{"compound": "SrPbSn2Se4", "space_group": "P2/m, monoclinic", "method": "HSE06 hybrid DFT", "computed least direct gap [eV]": 0.54, "computed band gap with spin-orbit coupling [eV]": 0.12, "computed least direct gap with spin-orbit coupling [eV]": 0.12}
{"compound": "BaAgNiF6", "space_group": "C2, monoclinic", "method": "HSE06 hybrid DFT", "computed least direct gap [eV]": 2.40}
{"compound": "Ba4Zr3O10", "space_group": "I4/mmm, tetragonal", "method": "HSE06 hybrid DFT", "computed least direct gap [eV]": 4.89, "computed band gap with spin-orbit coupling [eV]": 4.68}
{"compound": "NiTa2O6 (nickel tantalate)", "space_group": "P42/mnm, tetragonal", "system": "on the r2SCAN+U structure", "method": "HISS", "computed least direct gap [eV]": 5.29}
{"compound": "Li2HgP4O12", "space_group": "P21/c, monoclinic", "method": "HSE06 hybrid DFT", "computed least direct gap [eV]": 5.27, "computed band gap with spin-orbit coupling [eV]": 5.20, "computed least direct gap with spin-orbit coupling [eV]": 5.20}
{"compound": "TlInGeF6", "space_group": "P3m1, trigonal", "method": "HSE06 hybrid DFT", "computed least direct gap [eV]": 4.76, "computed band gap with spin-orbit coupling [eV]": 4.39, "computed least direct gap with spin-orbit coupling [eV]": 4.49}
{"compound": "ZnInAsTe", "space_group": "R3m, rhombohedral", "method": "HSE06 hybrid DFT", "computed least direct gap [eV]": 1.02, "computed band gap with spin-orbit coupling [eV]": 0.81}
{"compound": "Ga(SH)S", "space_group": "Pna21, orthorhombic", "method": "HSE06 hybrid DFT", "computed least direct gap [eV]": 3.79, "computed band gap with spin-orbit coupling [eV]": 3.79}
{"compound": "Cs3Ca2CdF9", "space_group": "P-3m1, trigonal", "method": "HSE06 hybrid DFT", "computed least direct gap [eV]": 7.93, "computed band gap with spin-orbit coupling [eV]": 7.82}
{"compound": "Cs2RuBr2Cl4", "space_group": "I4/mmm, tetragonal", "method": "HSE06 hybrid DFT", "computed least direct gap [eV]": 1.78}
{"compound": "siliceous ferrierite (SiO2)", "space_group": "Immm", "method": "HSE06 hybrid DFT", "computed least direct gap [eV]": 7.48, "experiment": "SiO2 (P42/mnm): optical gap 8.75 eV (single crystal, 290 K, optical absorption threshold)"}
{"compound": "Sc2IrO6", "space_group": "P42/mnm, tetragonal", "method": "r2SCAN meta-GGA", "computed least direct gap [eV]": 0.40}
{"compound": "monoclinic NaSbS2", "space_group": "C2/c", "method": "PBE0", "computed least direct gap [eV]": 2.31, "experiment": "NaSbS2 (alloy, Fm-3m): smallest direct gap 2.0 eV (film, optical absorption)"}
{"compound": "Mg2BeP2", "space_group": "P63/mmc", "method": "HSE06 hybrid DFT", "computed least direct gap [eV]": 2.69, "density [g/cm³]": 2.08, "energy above competing phases [meV/atom]": 90}
{"compound": "Li2CrO3", "space_group": "C2/c, monoclinic", "method": "r2SCAN+U", "computed least direct gap [eV]": 1.93}
{"compound": "Cd4Se3S", "space_group": "Pmn21, orthorhombic", "method": "r2SCAN+rVV10", "computed least direct gap [eV]": 1.20}
{"compound": "diopside-type CaMgGe2O6", "method": "HSE06 hybrid DFT", "computed least direct gap [eV]": 5.30, "computed band gap with spin-orbit coupling [eV]": 5.17}
{"compound": "CsAuPaS3", "space_group": "Cmcm, orthorhombic", "method": "r2SCAN+rVV10", "computed least direct gap [eV]": 0.76, "computed band gap with spin-orbit coupling [eV]": 0.58}
{"compound": "RbNa(BF4)2", "space_group": "R-3m, rhombohedral", "method": "HSE06 hybrid DFT", "computed least direct gap [eV]": 10.62, "computed band gap with spin-orbit coupling [eV]": 10.54}
{"compound": "löllingite-type ruthenium diarsenide", "system": "on the r2SCAN structure", "method": "B3LYP", "computed least direct gap [eV]": 1.94}
{"compound": "MnO2 (manganese dioxide)", "space_group": "Pbcn, orthorhombic", "method": "HSE06 hybrid DFT", "computed least direct gap [eV]": 2.50, "experiment": "MnO2 (P42/mnm): band gap 0.26 eV (powder)"}
{"compound": "Li4CuOsO6", "space_group": "C2", "method": "HSE06 hybrid DFT", "computed least direct gap [eV]": 1.39}
{"compound": "cadmoselite (cadmium selenide)", "method": "HSE06 hybrid DFT", "computed least direct gap [eV]": 1.58, "computed band gap with spin-orbit coupling [eV]": 1.45, "computed least direct gap with spin-orbit coupling [eV]": 1.45, "experiment": "band gap 1.74 eV (300 K), band gap 1.75 eV (hexagonal)"}
{"compound": "Cs5Br4Cl", "space_group": "I4/mmm", "method": "HSE06 hybrid DFT", "computed least direct gap [eV]": 5.59, "computed band gap with spin-orbit coupling [eV]": 5.39, "computed least direct gap with spin-orbit coupling [eV]": 5.39}